DFT results

CaO2Zn (space group Pnma, no. 62) by r2SCAN + SOC -> valence spin splitting 0.00 meV, valence spin splitting coefficient α 0.00 eV Å, conduction spin splitting 0.00 meV, conduction spin splitting coefficient α 0.00 eV Å
scheelite scandium orthovanadate, -1% biaxial strain in the (110) plane by PBEsol -> lowest optical phonon at the zone centre (negative if imaginary) 172.1 cm⁻¹, mean electronic relative permittivity 6.190, long-wavelength refractive index (mean over directions) 2.488
Ba2Bi3Mg2 (space group C2/m, no. 12) by r2SCAN+rVV10 -> shear modulus 21.8 GPa, Young's modulus 53.9 GPa, Poisson ratio 0.24, density 6.30 g/cm³, hydrostatic bulk modulus 33.9 GPa, universal anisotropy index 0.29
PdSc2 (space group Fd-3m, no. 227) by r2SCAN -> unscreened plasma energy of free electrons 1.04 eV, lowest plasmon 11.25 eV, sunlight absorbed by an opaque piece 46 %, daylight through a 10 nm film 25 %, mean interband ε2 from 800 to 2500 nm 36
AuMg4Rh (space group P4/mmm, no. 123) by HSE12s -> calculated band gap 0.00 eV
Ca3PSb (space group Cmcm, no. 63) by r2SCAN+rVV10 -> electron density of states mass 0.53 m_e, effective density of conduction states at 300 K 9.7e+18 per cm³, distance to the next conduction band 0.87 eV, hole mass 0.51 m_e, hole density of states mass 2.8 m_e, effective density of valence states at 300 K 1.2e+20 per cm³
3R-indium(II) selenide by HSE06+D3 -> calculated least direct gap 1.13 eV; vs measured: smallest direct gap 1.35 eV (rhombohedral)
cadmium carbodiimide (space group R-3m, no. 166), (11-20) facet, 15.9 Å film by PBEsol -> surface electron affinity 2.76 eV
CoMgNNi2 (space group P4/mmm, no. 123) by r2SCAN -> elastic constant C13 104.3 GPa, elastic constant C33 374.1 GPa, elastic constant C44 80.23 GPa, largest spin moment on one atom 1.509 μB, Poisson's ratio (Hill average) 0.293, longitudinal speed of sound in a polycrystal 6.766 km/s
Ti2VFe3 (space group P4/mmm) by r2SCAN -> absorption of a small sphere in water (400 to 700 nm) 12 μm²/μm³, absorption of a small sphere in water (700 to 1350 nm) 5.6 μm²/μm³
ordered Sc0.6In0.4N (space group Immm, no. 71), +3% biaxial strain in the (100) plane by r2SCAN+SOC -> calculated band gap 1.18 eV
alpha-germanium(II) telluride by r2SCAN + SOC (remark: The undoped crystal's own electrons and holes change the coefficient by 10 μV/K or more up to 10¹⁸ per cm³ at 600 K and up to 10¹⁹ at 900 K, and the second set's often at heavier doping and lower temperature too. Those values hang on the gap, and on giving electrons and holes the same relaxation time. r2SCAN usually makes a gap too narrow. HSE06 gives these bands a gap of 0.61 eV) -> undoped Seebeck coefficient (300 K) -68 μV/K, undoped Seebeck coefficient (600 K) -2 μV/K, undoped Seebeck coefficient (900 K) -12 μV/K
As3Mg8N2Sb (space group Amm2, no. 38) by r2SCAN+D4 (remark: doubtful: it includes the strain energy of another functional's geometry) -> energy of formation -0.72 eV/atom
Ga3Ir4MgSr2 (space group P-4m2, no. 115) by r2SCAN -> plasma frequency 3.29 eV, rms Fermi velocity 5.21 ×10⁵ m/s, resistivity times mean free path 25.8 ×10⁻¹⁶ Ω m², lowest plasma frequency 2.66 eV, highest plasma frequency 3.57 eV, resistivity times mean free path along best axis 21.9 ×10⁻¹⁶ Ω m²
LiMnI3 (space group R-3) by r2SCAN+rVV10 -> largest atomic moment 4.54 μB, magnetisation 0.00 T, lead of parallel spins over the best other order -3.3 meV per magnetic atom
hexagonal titanium diboride by r2SCAN -> elastic constant (C11) 676 GPa, elastic constant (C12) 66.8 GPa, elastic constant (C13) 106 GPa, elastic constant (C33) 463 GPa, elastic constant (C44) 266 GPa; vs measured: C11 690 GPa (single crystal), C12 56.5 GPa (single crystal, 300 K, rectangular parallelepiped resonance), C13 95.25 GPa (single crystal, 300 K), C33 458.1 GPa (single crystal, 300 K), C44 262.6 GPa (single crystal, 300 K)